rev-vdW-DF2 gives NaCl-type HLi a G_iso of 42.9 GPa, an effective isotropic Young modulus Y of 91.8 GPa, a Poisson's ratio (polycrystalline average) of 0.0692, a stiffness matrix element C11 of 81.5 GPa, a stiffness matrix element C12 of 12.6 GPa and a stiffness matrix element C13 of 12.6 GPa. Experiment gives it a shear modulus of 35.6 GPa (polycrystal, 298 K, 7Li isotope, ultrasound), a Young's modulus of 78.1 GPa (polycrystal, 298 K, 6Li isotope, ultrasound), a Poisson's ratio of 0.089 (polycrystal, 298 K, 7Li isotope, Voigt average of single-crystal constants, ultrasound), a C11 of 63.6 GPa (single crystal, ultrasonic sound velocity) and a C12 of 15 GPa (single crystal, ultrasonic). DFT-LDA predicts that Be3Mn4Si3O12S (P-43n) has a G_iso of 42.5 GPa, an effective isotropic Young modulus Y of 115 GPa, a Poisson's ratio (polycrystalline average) of 0.349, a stiffness matrix element C11 of 168 GPa, a stiffness matrix element C12 of 106 GPa and a stiffness matrix element C13 of 106 GPa. HSEsol gives Cr2GeC MAX phase (P63/mmc) a G_iso of 102 GPa, an effective isotropic Young modulus Y of 248 GPa, a Poisson's ratio (polycrystalline average) of 0.221, a stiffness matrix element C11 of 298 GPa, a stiffness matrix element C12 of 116 GPa and a stiffness matrix element C13 of 67.0 GPa. Measurements on it find a shear modulus of 80 GPa (211 MAX phase), a Young's modulus of 200 GPa (polycrystal) and a Poisson's ratio of 0.29 (ultrasound). vdW-DF2 gives gamma-Ge3N4 a G_iso of 135 GPa, an effective isotropic Young modulus Y of 319 GPa, a Poisson's ratio (polycrystalline average) of 0.178, a stiffness matrix element C11 of 278 GPa, a stiffness matrix element C12 of 109 GPa and a stiffness matrix element C13 of 109 GPa. In experiments on Ge3N4 (Fd-3m), the shear modulus is 141 GPa (γ, spinel, nanoindentation). optB88-vdW predicts that cubic SZn has a G_iso of 32.5 GPa, an effective isotropic Young modulus Y of 84.7 GPa, a Poisson's ratio (polycrystalline average) of 0.303, a stiffness matrix element C11 of 97.9 GPa, a stiffness matrix element C12 of 58.5 GPa and a stiffness matrix element C13 of 58.5 GPa. Experimentally, it has a shear modulus of 30.9 GPa (isotropic average of measured elastic constants), a Young's modulus of 74.5 GPa (Cleartran), a Poisson's ratio of 0.29 (sphalerite, CVD material), a C11 of 104.6 GPa (cubic, 293 K) and a C12 of 65.3 GPa (single crystal, 300 K). revPBE+D3 gives CrO4Pb (#14) (remark: D3 may have made this false) a G_iso of 16.5 GPa, an effective isotropic Young modulus Y of 42.3 GPa, a Poisson's ratio (polycrystalline average) of 0.278, a stiffness matrix element C11 of 68.8 GPa, a stiffness matrix element C12 of 5.4 GPa and a stiffness matrix element C13 of 23.5 GPa. DFT (PBEsol) gives AlB2-type B2Sc a G_iso of 205 GPa, an effective isotropic Young modulus Y of 458 GPa, a Poisson's ratio (polycrystalline average) of 0.120, a stiffness matrix element C11 of 517 GPa, a stiffness matrix element C12 of 51.0 GPa and a stiffness matrix element C13 of 73.6 GPa. In experiments on it, the Young's modulus is 480 GPa (experiment quoted from Levchenko et al.). rVV10 predicts that rhombohedral Bi2Te3 (#166) has a G_iso of 18.0 GPa, an effective isotropic Young modulus Y of 45.3 GPa, a Poisson's ratio (polycrystalline average) of 0.257, a stiffness matrix element C11 of 64.4 GPa, a stiffness matrix element C12 of 17.9 GPa and a stiffness matrix element C13 of 21.4 GPa. Experiment gives it a shear modulus of 18 GPa (polycrystal, 300 K, resonant ultrasound), a Young's modulus of 32.4 GPa (single crystal, bulk, nanoindentation), a C11 of 68.47 GPa (single crystal, 300 K, sound velocity), a C12 of 21.77 GPa (single crystal, 300 K) and a C13 of 27.04 GPa (single crystal, 300 K). revPBE+D3 predicts that antifluorite Mg2Pb has a G_iso of 27.6 GPa, an effective isotropic Young modulus Y of 67.9 GPa, a Poisson's ratio (polycrystalline average) of 0.231, a stiffness matrix element C11 of 72.3 GPa, a stiffness matrix element C12 of 27.0 GPa and a stiffness matrix element C13 of 27.0 GPa. In the lab, it shows a shear modulus of 28.3 GPa, a Young's modulus of 68.2 GPa, a Poisson's ratio of 0.21, a C11 of 71.7 GPa and a C12 of 22.1 GPa. rev-vdW-DF2 gives KNbO3 (#221) a G_iso of 118 GPa, an effective isotropic Young modulus Y of 292 GPa, a Poisson's ratio (polycrystalline average) of 0.235, a stiffness matrix element C11 of 404 GPa, a stiffness matrix element C12 of 74.2 GPa and a stiffness matrix element C13 of 74.2 GPa. In the lab, it shows a C11 of 255 GPa (cubic perovskite) and a C12 of 80 GPa (cubic, high-temperature cubic phase). r2SCAN meta-GGA predicts that kagome metal Bi5CsTi3 has a G_iso of 15.1 GPa, an effective isotropic Young modulus Y of 37.8 GPa, a Poisson's ratio (polycrystalline average) of 0.254, a stiffness matrix element C11 of 83.4 GPa, a stiffness matrix element C12 of 34.0 GPa and a stiffness matrix element C13 of 11.0 GPa. optB88-vdW predicts that zinc-blende CdS (#216) has a G_iso of 15.8 GPa, an effective isotropic Young modulus Y of 43.2 GPa, a Poisson's ratio (polycrystalline average) of 0.372, a stiffness matrix element C11 of 67.8 GPa, a stiffness matrix element C12 of 50.8 GPa and a stiffness matrix element C13 of 50.8 GPa. Experimentally, CdS (P63mc) has a shear modulus of 15 GPa. Experimentally, CdS (hexagonal, P63mc) has a Young's modulus of 42 GPa (293 K, polycrystal average from single-crystal data) and a Poisson's ratio of 0.38 (293 K, polycrystal average from single-crystal data). RPBE gives CSnZr2 MAX phase a G_iso of 77.5 GPa, an effective isotropic Young modulus Y of 192 GPa, a Poisson's ratio (polycrystalline average) of 0.237, a stiffness matrix element C11 of 217 GPa, a stiffness matrix element C12 of 59.4 GPa and a stiffness matrix element C13 of 81.4 GPa. In experiments on it, the Young's modulus is 178 GPa. RPBE predicts that NaCl-type CaTe has a G_iso of 21.7 GPa, an effective isotropic Young modulus Y of 53.6 GPa, a Poisson's ratio (polycrystalline average) of 0.234, a stiffness matrix element C11 of 71.9 GPa, a stiffness matrix element C12 of 14.4 GPa and a stiffness matrix element C13 of 14.4 GPa. vdW-DF3-opt2 gives L12 CoPt3 a G_iso of 97.1 GPa, an effective isotropic Young modulus Y of 257 GPa, a Poisson's ratio (polycrystalline average) of 0.322, a stiffness matrix element C11 of 333 GPa, a stiffness matrix element C12 of 194 GPa and a stiffness matrix element C13 of 194 GPa. When it is measured, the C11 is 297 GPa (L12 ordered (Cu3Au type), single crystal, 300 K, inelastic neutron scattering). revPBE+D3 gives rock-salt CeS a G_iso of 55.6 GPa, an effective isotropic Young modulus Y of 140 GPa, a Poisson's ratio (polycrystalline average) of 0.258, a stiffness matrix element C11 of 277 GPa, a stiffness matrix element C12 of 5.8 GPa and a stiffness matrix element C13 of 5.8 GPa.